DFT results

## C10H10OS (space group P-1)
r2SCAN+rVV10 results
electron band mass: 3.50 mₑ

## tetragonal ordered In₀.₂₅Ga₀.₇₅As (space group P-4m2)
MS2 results
computed direct gap Eg,dir: 0.498 eV
experimental value: In0.25Ga0.75As (alloy, F-43m): band gap = 1.18 eV (film, strained on GaAs, optical measurement)

## monoclinic PaAcCa₂P₄ (space group P2/m)
r2SCAN+rVV10 results
closest Pa–P contact distance: 2.75 angstrom
closest Ca–P contact distance: 2.90 angstrom
closest Ac–P contact distance: 3.02 angstrom

## tetragonal Ni₂IrNb₃ (space group P4/mmm)
PBEsol results
minimum optical phonon frequency ω_min at the Γ point (imaginary modes negative): 81.96 cm^-1

## non-crystalline Te₀.₄₄Ge₀.₂₆Se₀.₂₅As₀.₀₅
r2SCAN with HSE06's shift results
remark: a learned potential made the glass
n (λ = 1550 nm): 3.698

## cubic NbScSr₂O₆ (space group Fm-3m)
PBEsol results
minimum optical phonon frequency ω_min at the Γ point (imaginary modes negative): -158.7 cm^-1
average electronic part of the relative permittivity: 4.973
mean long-wavelength refractive index: 2.230
birefringence (ne − no): 0.000

## monoclinic gallium oxide, N_O–Hf_Ga complex
r²SCAN results
binding energy Eb ((Hf_Ga-N_O)••• from Hf_Ga• + N_O••, positive means attraction): -0.90 eV
binding energy Eb ((Hf_Ga-N_O)•• from Hf_Ga• + N_O•, positive means attraction): -0.61 eV
binding energy Eb ((Hf_Ga-N_O)• from Hf_Ga• + N_O×, positive means attraction): -0.35 eV
binding energy Eb ((Hf_Ga-N_O)× from Hf_Ga• + N_O′, positive means attraction): 0.42 eV

## FeAl2O4 (space group P1)
r2SCAN+U results
V/N: 10 Å3/atom
experimental value: FeAl2O4 (Fd-3m): volume = 9.69 Å³/atom (diffraction)